Simulation summary

Within DFT-HSE06, RbGdHgSe3 (Cmcm) is found to have a theoretical least direct gap of 2.24 eV and a theoretical band gap with spin-orbit coupling of 2.14 eV. Within DFT-PBEsol, Lu2Si2Se7 (C2/m) is found to have a hole mass (harmonic mean over directions) of 0.389 m_e. Within r2SCAN+rVV10, monolayer α-In2Se3 (tetrahedral In down)/Pt(111) is found to have a unrelaxed work of separation of 0.943 J/m², a spacing of 2.40 Å, a work function of the contact of 5.84 eV and a change of vacuum level on adding the sheet of 0.131 eV. Within r2SCAN+rVV10, ordered HfTe1.5S0.5 (C2/m) is found to have a shear modulus of 14.1 GPa, a Young's modulus of 35.2 GPa, a Poisson ratio of 0.25, a density of 7.03 g/cm³, a hydrostatic bulk modulus of 17.8 GPa and a universal anisotropy index of 7.1. Sr2ZnBiSb (P2_1/m) was studied in r2SCAN+rVV10, where its plasma frequency equals 0.48 eV, its rms Fermi velocity equals 2.86 ×10⁵ m/s, its resistivity times mean free path equals 634 ×10⁻¹⁶ Ω m², its lowest plasma frequency equals 0.35 eV, its highest plasma frequency equals 0.63 eV and its resistivity times mean free path along best axis equals 393 ×10⁻¹⁶ Ω m². Within DFT-r2SCAN, Sr(NH2)2 (I4_1/amd) (remark: has imaginary modes; without LO-TO splitting) is found to have a highest zone-center phonon of 3466 cm-1. Measurements on Sr(NH2)2 (I41/amd) find a highest zone-centre phonon of 3269 cm⁻¹ (IR spectroscopy). Within r2SCAN+U, spinel Ni2GeO4 is found to have a shear modulus of 91 GPa and a Young's modulus of 239 GPa. Within r2SCAN+SOC, electrons in the conduction band of LaAl3(BO3)4 (R32) (remark: The electrons are so heavy that they may hop rather than move in bands, which the calculation assumes) is found to have a Seebeck coefficient at 900 K (doping 1e+18 per cm³) of -823 μV/K, a Seebeck coefficient at 900 K (doping 1e+19 per cm³) of -625 μV/K, a Seebeck coefficient at 900 K (doping 1e+20 per cm³) of -426 μV/K and a Seebeck coefficient at 900 K (doping 1e+21 per cm³) of -227 μV/K. Within DFT-PBEsol, Zn3Al2S5Se (R3) (-0.5% equibiaxial strain in (0001)) is found to have a volume of 20.6 Å³/atom. Sr2Pt(OH)8 (P2_1/c) was studied in r2SCAN+SOC, where its valence spin splitting equals 0.00 meV, its valence spin splitting coefficient α equals 0.00 eV Å, its conduction spin splitting equals 0.00 meV and its conduction spin splitting coefficient α equals 0.00 eV Å. Within DFT (LDA), Al2NP (R3m) (-3.6% biaxial strain in the (0001) plane, other dimensions held) is found to have an energy relative to the unstrained cell of 32.32 meV/atom and a mean in-plane stress, positive in tension of -9.746 GPa. Within r2SCAN+rVV10 with HSE06 band edges, cubic BeS(100) covered by half-Heusler LiZnN(100), fit 2 is found to have a valence offset (film less substrate) of 1.49 eV and a conduction offset (film less substrate) of -0.691 eV. Within r2SCAN+U, Cs3UF7 (Cm) is found to have a distance to the next valence band of its spin of 0.09 eV. TaWMo2Se8 (Imm2) was studied in r2SCAN+D3(BJ), where its density of states within about 0.4 eV of the Fermi level equals 0.250 states/eV per atom. Within DFT-PBEsol, InSb2Te (P-1) is found to have a lowest optical phonon at the zone centre (negative if imaginary) of 35.84 cm⁻¹. Within DFT-r2SCAN, SrCaSn (Pnma) is found to have a gap slope with pressure of -39.9 meV/GPa, a theoretical gap slope with log volume of 1.27 eV, a theoretical least direct gap slope with log volume of 1.29 eV and a hydrostatic bulk modulus of 31.9 GPa. BaCe4O6 (Cmcm) was studied in DFT-PBEsol, where its density equals 7.57 g/cm³, its energy above competing phases equals 46 meV/atom and its states at Fermi level equals 0.96 per eV per atom. Within HSE06+SOC, Cu3N (Pm-3m) is found to have a undoped conductivity over relaxation time (600 K) of 0.0040 ×10¹⁸ per Ω m s and a undoped conductivity over relaxation time (900 K) of 0.10 ×10¹⁸ per Ω m s. cubic Laves phase LuCo2 was studied in r2SCAN+SOC, where its orbital moments (spins along a, Lu) equals -0.015 μB and its orbital moments (spins along a, Co) equals 0.090 μB. Within DFT-r2SCAN, Y5Sn2Si2 (Cmce) is found to have an electrons per atom (filled shells, Y 4d) of 2.0, a band centre from the Fermi level (filled shells, Y 4d) of -1.88 eV, an electrons per atom (filled shells, Sn 5s) of 1.4, a band centre from the Fermi level (filled shells, Sn 5s) of -7.13 eV, an electrons per atom (filled shells, Sn 5p) of 3.1 and a band centre from the Fermi level (filled shells, Sn 5p) of -1.66 eV. 1T-Nb2CS2 (P-3m1) was studied in r2SCAN+rVV10, where its shear modulus equals 49.2 GPa, its Young's modulus equals 121 GPa, its Poisson ratio equals 0.23, its density equals 5.41 g/cm³, its hydrostatic bulk modulus equals 59.0 GPa and its universal anisotropy index equals 5.2. Electrons in SrP (P-62m) was studied in HSE06+SOC, where its Seebeck coefficient at 600 K (doping 1e+18 per cm³) equals -508 μV/K, its Seebeck coefficient at 600 K (doping 1e+19 per cm³) equals -314 μV/K, its Seebeck coefficient at 600 K (doping 1e+20 per cm³) equals -152 μV/K and its Seebeck coefficient at 600 K (doping 1e+21 per cm³) equals -88 μV/K. Electrons in the conduction band of CaPtF6 (R-3) was studied in r2SCAN+SOC (remark: The electrons are so heavy that they may hop rather than move in bands, which the calculation assumes), where its highest power factor over relaxation time (300 K) equals 20 ×10¹⁰ W/(m K² s), its highest power factor over relaxation time (600 K) equals 19 ×10¹⁰ W/(m K² s) and its highest power factor over relaxation time (900 K) equals 15 ×10¹⁰ W/(m K² s). Within r2SCAN+U, TlInPuCl6 (Pc) is found to have an electrons per atom (filled shells, Pu 6d) of 2.2, an electrons per atom (filled shells, Pu 5f) of 4.8, a band centre from the valence band top (filled shells, Pu 5f) of -2.05 eV, an electrons per atom (filled shells, Cl 3p) of 5.3 and a band centre from the valence band top (filled shells, Cl 3p) of -2.00 eV.